r2SCAN meta-GGA predicts that LiCaSi (Immm) has a volume per atom of 21.5 Å³/atom.
PET-OMat-S (machine-learned potential) gives AlIn3P4 (P-43m) a volume per atom of 24.9 Å³/atom.
r2SCAN meta-GGA predicts that Ca2SbO3(OH)3 (P63cm) has a volume per atom of 11.9 Å³/atom.
DFT-LDA predicts that Al2PN (P-4m2) has a volume per atom of 14.5 Å³/atom.
r2SCAN meta-GGA predicts that L12 scandium trialuminide has a volume per atom of 17.0 Å³/atom.
r2SCAN meta-GGA gives Cs2SbO2(PO4) (Cmcm) a volume per atom of 18.5 Å³/atom.
HSE06 hybrid DFT gives Li7NTe2 (Fd-3m) a volume per atom of 18.5 Å³/atom.
DFT (PBE) gives HfSi3C4 (R3m) a volume per atom of 11.3 Å³/atom.
r2SCAN meta-GGA gives Zr3B5C (P-62m) a volume per atom of 10.0 Å³/atom.
r²SCAN+U gives LiMoF4 (Pbcn) a volume per atom of 11.9 Å³/atom.
DFT (PBE) gives La2Pd2In (P4/mbm) a volume per atom of 25.2 Å³/atom.
r²SCAN+rVV10 predicts that Cs4HgP2 (R-3m) has a volume per atom of 43.7 Å³/atom.
revTPSS predicts that TlI (Cmcm) has a volume per atom of 38.9 Å³/atom. When TlI (Cmcm) is measured, the volume is 38.86 Å³/atom (diffraction).
DFT (PBEsol) predicts that Sn2GePb (P3m1) has a volume per atom of 33.0 Å³/atom.
HSEsol gives K2Cd3Te4 (C222) a volume per atom of 34.2 Å³/atom.
HSE06 hybrid DFT predicts that Ta2Pd2GaAl (P-4m2) has a volume per atom of 17.9 Å³/atom.